r2SCAN+rVV10 run on a-Al₀.₇₂B₀.₂₈O₀.₈₁₄N₀.₄₅₈ (remark: a learned potential made the glass) finished: longitudinal speed of sound = 8.43 km/s, transverse speed of sound = 4.65 km/s
vdW-DF-cx run on alpha-CsCl in Pm-3m finished: longitudinal speed of sound = 2.88 km/s, transverse speed of sound = 1.71 km/s, Debye temperature = 173 K; vs experiment: longitudinal speed of sound = 2.809 km/s (CsCl type, 298 K, Hill average from single-crystal constants, ultrasonic pulse), transverse speed of sound = 1.594 km/s (CsCl type, 286 K, Hill average from single-crystal constants, ultrasonic pulse), Debye temperature = 159 K (CsCl structure, 298 K, from elastic constants, from room-temperature elastic constants)
r2SCAN+D3 run on hexagonal Ti₂AlN in P6₃/mmc, hexagonal finished: longitudinal speed of sound = 8.96 km/s, transverse speed of sound = 5.54 km/s, Debye temperature = 776 K; vs experiment: longitudinal speed of sound = 8553 m/s (211 MAX phase), transverse speed of sound = 5328 m/s, or 5.328 km/s (211 MAX phase), Debye temperature = 740 K (211 MAX phase, from elastic constants)
rVV10 run on vanadium aluminum carbide MAX phase finished: longitudinal speed of sound = 8.45 km/s, transverse speed of sound = 5.18 km/s, Debye temperature = 740 K; vs experiment: longitudinal speed of sound = 7.989 km/s (polycrystal, ultrasonic speeds of sound), transverse speed of sound = 4.913 km/s (polycrystal, ultrasonic speeds of sound), Debye temperature = 658 K (211 MAX phase, calorimetric)